First-principles data

## MoO₃ (space group P4/nmm), electron transport
r2SCAN + SOC results
remark: The undoped crystal's own electrons and holes change the coefficient by 10 μV/K or more up to 10¹⁹ per cm³ at 300 K, up to 10²⁰ at 600 K and up to 10²⁰ at 900 K, and the second set's often at heavier doping and lower temperature too. Those values hang on the gap, and on giving electrons and holes the same relaxation time. r2SCAN usually makes a gap too narrow. HSE06 gives these bands a gap of 0.82 eV
maximum PF/τ at 300 K: 13 ×10¹⁰ W/(m K² s)
maximum PF/τ at 600 K: 21 ×10¹⁰ W/(m K² s)
maximum PF/τ at 900 K: 26 ×10¹⁰ W/(m K² s)

## Sn₆Fe₆Y (space group Immm)
r²SCAN results
volume scaling exponent of the magnetic moment: 0.72
bulk modulus (K): 104 GPa

## Hf₂Au/Si (110) interface
r2SCAN with HSE06 band edges results
remark: this method failed its lab check
electron Schottky barrier: 0.33 eV
hole Schottky barrier: 0.79 eV

## VRh (space group P4/mmm)
rMS-RPBEl results
atomic volume: 13 Å^3/atom
measured: volume = 13.58 Å³/atom (diffraction)

## Co₅CrAs (space group P4/mmm)
r²SCAN results
volume scaling exponent of the magnetic moment: 1.81
bulk modulus (K): 154 GPa

## Ga₄Ag₃MgCa₂ (space group P4̄m2)
r²SCAN results
C_abs/V of a small sphere in water (400–700 nm): 29 μm²/μm³
C_abs/V of a small sphere in water (700–1350 nm): 3.0 μm²/μm³

## WTmO₄Cl (space group P1̄)
r2SCAN shifted to the HSE06 gap results
remark: 4f levels left out
photon energy at which the direct absorption coefficient reaches 1 μm⁻¹: 5.18 eV
calculated absorption onset energy minus bandgap: 0.45 eV
photon energy at which the direct absorption coefficient reaches 10 μm⁻¹: 5.74 eV
direct contribution to the absorption coefficient at 589 nm: 0.00 per μm
theoretical maximum power conversion efficiency of a 0.5 μm thick solar cell from direct absorption: 0.0 %

## PtLa₂Br₂ (space group R3̄m)
HSE results
calculated energy gap: 0.0 eV

## Dy₂PmCs₃Te₆ (space group C2/m)
r2SCAN+rVV10 shifted to the HSE06 gap results
refractive index along c* at a wavelength of 589 nm: 2.63
refractive index along the b axis at 589 nm: 2.85
RI at 589 nm (along a): 2.85

## GaZn₂Sr (space group Amm2)
r²SCAN results
occupation n_3d per Zn atom: 10
EF-referenced center of mass of the occupied Zn 3d partial DOS: -7.49 eV
occupation n_4s per Ga atom: 1.5
EF-referenced center of mass of the occupied Ga 4s partial DOS: -6.10 eV
occupation n_4p per Ga atom: 3.1
EF-referenced center of mass of the occupied Ga 4p partial DOS: -2.46 eV

## AgBaAs (space group P6̄m2)
r2SCAN+rVV10 results
interband contribution to ε2 at 3 eV: 8.1
interband contribution to ε2 at 5 eV: 6.5

## ordered Cd₀.₅Zn₀.₅O (space group P3m1)
r²SCAN results
ratio of bulk to shear moduli (K/G): 4.79
longitudinal wave speed cL: 4.95 km s⁻¹
transverse sound velocity: 2.00 km s⁻¹
Debye velocity: 2.27 km s⁻¹
θD: 281 K
lower limit of lattice thermal conductivity: 0.86 W m-1 K-1

## Ti₂ScN₃ (space group Immm)
phonons alone in r2SCAN, at 300 K results
electron λ_mfp (300 K, r2SCAN, any SOC correction applied): 4.9 nm
intrinsic (phonon-limited) resistivity ρ at 300 K: 19.13 μΩ cm

## zinc-blende GaAs (space group F-43m), O on As's site next to Zn on Ga's site
HSE results
remark: the host may rearrange around O_As(-1)
pair binding energy (Fermi level at the conduction band minimum, energy released on pairing): 0.03 eV

## Fe₂Si (space group Pnma)
r²SCAN results
N_3d(EF) of Fe in states/(eV·Fe atom): 0.58
N_3p(EF) of Si in states/(eV·Si atom): 0.16

## AlTiFe₂ (space group P4/mmm)
r²SCAN results
formation energy per atom: -0.2 eV per atom